Computed values

OFR2 predicts that Ta2Ge in I4/mcm has a density of states within about 0.4 eV of the Fermi energy of 0.596 states/eV per atom.
r²SCAN+U gives Na2BiMoF8 in P2/m an average net Bader charge per Na atom of 0.91 e, an average net Bader charge per Bi atom of 2.27 e, an average net Bader charge per Mo atom of 2.18 e and an average net Bader charge per F atom of -0.79 e.
r2SCAN gives YAgW2O8 in C2/m (temp. 600 K) a lattice heat conductivity of 0.96 W m-1 K-1, an isotopically pure κph of 0.96 W m-1 K-1, a phonon thermal conductivity κph in grains of size 100 nm of 0.94 W m-1 K-1, a phonon thermal diffusivity Dph of 0.32 mm²/s, a volumetric heat capacity at constant volume of 2.99 MJ/(m³ K) and a heat-capacity-weighted anharmonic linewidth (% of frequency) of 7.6.
r2SCAN predicts that ordered Mg0.125Zn0.875Se in F-43m (remark: signs depend on the cell's orientation) has a piezoelectric coefficient e14 of 0.03 C m⁻².
r²SCAN with HSE06 band edges gives cobalt replacing barium in rhombohedral BaTiO3 (at the defect's most favorable μ limit) a formation energy (charge -1, Fermi level at VBM) of 4.90 eV.
PBEsol+DMFT gives Fe3Ni2Cu in C2 a largest paramagnetic-state d-shell local moment at long times of 2.158 Bohr magnetons and a largest equal-time local magnetic moment of any d shell of 2.525 Bohr magnetons.
r2SCAN gives Ca2Ag3 in Cmce a visible transmittance T_vis at a film thickness of 10 nm of 48 %, a width of the photon-energy range with hyperbolic dispersion of 0.00 eV and an absorptive part ε2 of the interband dielectric function averaged from 800 to 2500 nm of 34.
r²SCAN + SOC predicts that Co2Ni3Rh2 in C2/m has a magnetocrystalline anisotropy energy per unit volume of 0.25 MJ/m³, a magnetocrystalline anisotropy energy of 0.025 meV per magnetic atom, an anisotropy field of 0.55 T, a magnetic hardness parameter κ of 0.49, a theoretical (BH)_max of 256 kJ/m³ and a magnetization due to electron spin of 1.13 T.
r2SCAN predicts that NaIrIO6 in P312 has a hull distance of 58 meV per atom, a cohesive energy Ec of 3.74 eV atom⁻¹, a ρ_calc of 6.14 g cm⁻³ and a formation enthalpy with spin-orbit coupling of -0.794 eV atom⁻¹.
r²SCAN with HSE06 band edges predicts that chlorine replacing selenium in BaB2Se6 in Cmce (Wyckoff site 16g, x = 0.21, y = 0.19, z = 0.59) has a zero-phonon line (ZPL) for electron capture at q = 0 of 1.67 eV, a reorganisation energy λ for electron capture by a centre of charge 0 of 0.67 eV, a mean phonon energy Eph for capture of an electron by the 0 charge state of 30 meV, a classical barrier for nonradiative electron capture in the 0 charge state of 0.37 eV, a luminescence band maximum for radiative capture of an electron by the defect with charge 0 of 1.00 eV and an emission FWHM at room temperature for electron capture in charge state 0 of 0.46 eV.
r²SCAN+SOC gives TiNb2Ta2N5 in P3m1 a calculated bandgap energy of 0.00 eV.
r2SCAN predicts that AuSn2P in R3m has an interband contribution to ε2 at 0.5 eV of 61, an interband contribution to ε2 at 0.75 eV of 53, an interband contribution to ε2 at 1 eV of 46, an interband contribution to ε2 at 1.25 eV of 51, an interband contribution to ε2 at 1.5 eV of 44 and an interband contribution to ε2 at 2 eV of 26.
r2SCAN predicts that Nb6AlSn in Amm2 has a CIE L* of 79, a CIE 1976 a* coordinate of 1, a yellowness (b*) of 3 and a C* of 3.
SCAN+rVV10 gives L12 CrPt3 a density of states within about 0.4 eV of the Fermi energy of 1.026 states/eV per atom, a spin polarization near the Fermi level of 53.17 % and a maximum spin magnetic moment on a single atom of 3.127 Bohr magnetons. In experiments on it, the ordered moment is 2.88 μB (for Cr, polarized neutron diffraction).
r2SCAN gives VW4Al in C2/m a reflectivity at 450 nm of 53 %, a reflectivity at 550 nm of 54 %, a reflectivity at 633 nm of 56 % and a reflectivity at 650 nm of 56 %.
r²SCAN with HSE06 band edges gives interstitial oxygen in Mg5CdO6 in C2/m (at the defect's most favorable μ limit) (remark: further charges may be stable) a formation energy for EF in the middle of the band gap of 2.96 eV.